Calculated properties

DFT (r2SCAN) run on Rh5Sc3B2 in P4/mbm, no. 127 finished: bulk modulus = 189 GPa
DFT (r2SCAN) run on Cu3BaO4 in Cmmm, no. 65 finished: bulk modulus = 88 GPa
MACE-MPA-0 (machine-learned potential) run on SnTa3C in Cmcm, no. 63 finished: bulk modulus = 182 GPa
DFT (PBEsol) run on CrAcO3 in Pm-3m, no. 221 finished: bulk modulus = 198 GPa
DFT (r2SCAN) run on TaTi2Ge2C2 in R-3m, no. 166 finished: bulk modulus = 172 GPa
MACE-MPA-0 (machine-learned potential) run on AlMg3NiCe in Cmcm, no. 63 finished: bulk modulus = 46 GPa
DFT (PBEsol) run on AuK4RbAs2 in R-3m, no. 166 finished: bulk modulus = 20 GPa
SevenNet-l3i5 (machine-learned potential) run on SrScIr2Ga2 in P-3m1 finished: bulk modulus = 77 GPa
DFT (r2SCAN) run on scheelite VScO4 finished: bulk modulus = 174 GPa; vs experiment: VScO4 (zircon, I41/amd): bulk modulus 178 GPa (300 K, high-pressure powder XRD)
DFT (PBEsol) run on SnRuCoMn in Pmmm, no. 47 finished: bulk modulus = 201 GPa
rev-vdW-DF2 run on pyrite-type RuS2 in Pa-3, no. 205 finished: bulk modulus = 180 GPa
DFT (PBEsol) run on W3Ti2Ta in P4/mmm, no. 123 finished: bulk modulus = 221 GPa